## Sc-Co-Pb compound Sc2Co2Pb (space group P4/mbm)
r2SCAN results
formation enthalpy: -0.26 eV atom⁻¹

## Li-Ti-Ir compound LiTiIr2 (space group Fm-3m), element: Ir
r2SCAN results
mean Ir 4f7/2 core-level shift due to screening: 0.25 eV

## zincblende boron phosphide (space group F-43m), -0.5% [111] uniaxial strain
PET-OMAD-S (machine-learned potential) results
elastic strain energy: 0.345 meV per atom
uniaxial stress σ (positive in tension): -1.855 GPa

## arsenic(III) sulfide (As2S3), ultrathin sheet
PBEsol results
nearest-neighbor distance averaged over all atoms: 2.267 Å
thickness between the outermost atoms: 2.672 Å
unit-cell edge length a: 4.153 Å
b lattice parameter: 11.38 Å
mean bond length at the S site for 2-fold coordination: 2.287 Å

## tantalum niobium carbide TaNb2C3 (space group P-3m1)
LDA results
calculated band gap: 0.00 eV

## rocksalt hafnium monocarbide (space group Fm-3m)
r2SCAN results
resistivity ρ at 300 K: 13.1 μΩ cm
experiment: resistivity 37 μΩ cm (298 K)

## cubic gallium(III) phosphide
rSCAN results
calculated smallest direct gap: 2.254 eV
experiment: smallest direct gap 2.77 eV (E0 transition)

## zirconium ruthenium silicide ZrRuSi3 (space group I4mm)
PBEsol results
direction-averaged CLTE (PBEsol, full QHA, T = 300 K): 11.2 ×10⁻⁶ K⁻¹
PBEsol percentage of the other modes' thermal expansion cancelled at room temperature by phonons that stiffen on expansion: 0.0 %

## strontium gold germanide SrAuGe (space group P-6m2)
PBE results
calculated density: 7.77 g/cc
energy relative to competing phases: -24 meV per atom
cohesive energy per atom: 3.48 eV atom⁻¹
total density of states (TDOS) at EF: 0.42 per eV per atom

## Au-Sn compound AuSn2 (space group Fm-3m)
r2SCAN results
net spin moment: 0.00 Bohr magnetons per atom

## SnSiO4 (space group I-4)
r2SCAN results
calculated density: 3.263 g/cc
nearest-neighbor distance averaged over all atoms: 1.677 Å
unit-cell edge length a: 5.251 Å
c: 7.780 Å
Sn-site bond length averaged over the 4 nearest neighbours: 1.936 Å

## gallium yttrium nitride GaYN2 (space group P-4m2)
PBEsol results
hole eff. mass (directional harmonic avg.): 1.358 m₀
Hill shear modulus: 32.61 GPa
polycrystalline Young's modulus (Hill): 90.63 GPa
C11: 224.8 GPa
C12: 67.52 GPa

## barium cadmium oxide BaCdO2 (space group P4/mmm)
PBEsol results
remark: doubtful
N(E) within ~0.4 eV of EF: 0.116 states/eV per atom

## bismuth telluride iodide (BiTeI) (space group P3m1)
r2SCAN+D4 results
volume per atom: 39.1 Å³/atom

## K2Ag3BH4 (space group R3)
r2SCAN+rVV10, for the best-conducting or the mean polarisation results
threshold energy for interband transitions to give ε″ = 1 (most conductive or averaged polarisation): 3.26 eV
energy of the first plasmon for the polarisation of highest conductivity or averaged over polarisations: 3.06 eV

## B1 scandium antimonide, under an applied pressure of 1.5 GPa
PBEsol results
N(E) within ~0.2 eV of EF: 0.184 states/eV per atom
Fermi-surface average of vF: 6.980 10⁵ m/s
direction-averaged ωp: 3.132 eV
direction-averaged resistivity scaling figure of merit (ρ0λ): 35.89 10⁻¹⁶ Ω m²

## In2GeSiO7 (space group Cm), +3% biaxial strain in (001), no Poisson relaxation
HSE06@PBE results
calculated smallest direct gap: 3.708 eV

## Cu4SI2 (space group C2)
r2SCAN with spin-orbit coupling results
Rashba parameter at the conduction band minimum (r2SCAN): 0.21 eV Å
proportion of conduction band edge spin polarization along one axis, r2SCAN meta-GGA: 70 %
overall single-axis fraction of the CBM spin texture (r2SCAN): 70 %
valley splitting Δv of the valence band edge at the r²SCAN level: 0.000 meV

## W-Mo-Al compound WMoAl10 (space group P312), substitutional germanium on the aluminum site (site 5 of 5), sublattice concentration 1/40
PBE results
unit-cell edge length a: 4.918 Å
c: 8.870 Å
avg. dopant–NN distance (12 neighbors): 2.808 Å
relative variation of the volume per atom: 0.079 %

## Mg4TeSe3 (space group Cm)
PET-OMAD-S (machine-learned potential) results
Hill shear modulus: 12.56 GPa
polycrystalline Young's modulus (Hill): 34.35 GPa
maximum zone-centre vibrational frequency of the computational cell: 297.1 cm-1
mixing energy relative to MgTe and MgSe in the P63mc structure: 14.4 meV per atom
ν (Hill average): 0.368
speed of sound (longitudinal, polycrystalline): 4.175 km/s

## CsSiTe3 (space group Cc)
G0W0 with spin-orbit coupling results
calculated band gap: 2.09 eV

## ZnTe:P (N_P = 10^16.75 cm⁻³, T_growth = 700 °C, anion share = 0.2)
r2SCAN results
log10 of the free hole concentration p in cm⁻³: 17.15
supersaturation of the dopant: -1.22 eV

## Ga3Si5P2 (space group I-4m2)
PBEsol, at 300 K with vibrations results
PBEsol volume at room temperature including vibrational effects: 20.51 Å³/atom

## CmBO3 (space group P21)
r2SCAN results
calculated density: 8.24 g/cc
energy relative to competing phases: 21 meV per atom
cohesive energy per atom: 6.87 eV atom⁻¹

## fluorite-type cobalt disilicide, under an applied pressure of 5 GPa
PBEsol results
volume per atom: 12.2 Å³/atom
experiment: CoSi2 (Fm-3m) at ambient pressure: volume 12.87 Å³/atom (diffraction)

## calcium hafnium oxide Ca2Hf5O12 (space group P1)
PBE results
calculated min. direct gap: 4.59 eV

## lanthanum rhodium silicide LaRh2Si2 (space group I4/mmm)
r2SCAN results
formation enthalpy: -1.13 eV atom⁻¹

## Cu3TeS3Cl (space group R3m)
HSE06 results
calculated min. direct gap: 2.14 eV
calculated density: 4.55 g/cc
energy relative to competing phases: -15 meV per atom

## fluorite-type palladium dihydride
r2SCAN results
calculated density: 8.25 g/cc
cohesive energy per atom: 2.87 eV atom⁻¹
total density of states (TDOS) at EF: 0.031 per eV per atom

## Ca2PI (space group R-3m), under an applied pressure of 8 GPa
PET-OMat-S (machine-learned potential) results
lattice thermal conductivity (κxx + κyy + κzz)/3 at room temperature: 7.040 W/(m·K)
κph(300 K) perpendicular to the c axis: 7.314 W/(m·K)
c-axis phonon thermal conductivity κph at room temperature: 6.493 W/(m·K)
κl,avg (300 K, no isotope scattering): 7.070 W/(m·K)

## Ta-Co-Al compound TaCo2Al (space group P4/mmm)
PBEsol results
formation enthalpy: -0.41 eV atom⁻¹

## strontium actinium gallium nitride Sr2AcGa2N3 (space group I4/mmm)
r2SCAN results
volume per atom: 19.3 Å³/atom